PET-OMAD-S (machine-learned potential) run on Sc3BSn (Pm-3m) finished: average linear thermal expansion coefficient at room temperature = 8.455 ppm/°C, average Grüneisen parameter at room temperature = 1.148, heat capacity C_p at room temperature = 109.95 J/(mol K), entropy at 298.15 K = 138.85 J/(mol K)
r2SCAN meta-GGA run on HfSiO4 (I41/amd) finished: average linear thermal expansion coefficient at room temperature = 2.879 ppm/°C, average Grüneisen parameter at room temperature = 0.812, heat capacity C_p at room temperature = 99.42 J/(mol K), entropy at 298.15 K = 88.38 J/(mol K); vs experiment: linear thermal expansion coefficient = 3.6 10⁻⁶/K (298 to 1573 K, XRD)
r2SCAN meta-GGA run on NiRh3Si8 (Pm-3m) finished: average linear thermal expansion coefficient at room temperature = 7.991 ppm/°C, average Grüneisen parameter at room temperature = 1.630, heat capacity C_p at room temperature = 265.3 J/(mol K), entropy at 298.15 K = 285.1 J/(mol K)
r2SCAN meta-GGA run on rock-salt BaTe (Fm-3m) finished: average linear thermal expansion coefficient at room temperature = 14.39 ppm/°C, average Grüneisen parameter at room temperature = 1.430, heat capacity C_p at room temperature = 50.14 J/(mol K), entropy at 298.15 K = 100.28 J/(mol K); vs experiment: standard entropy = 99.6 J/(mol K) (298 K)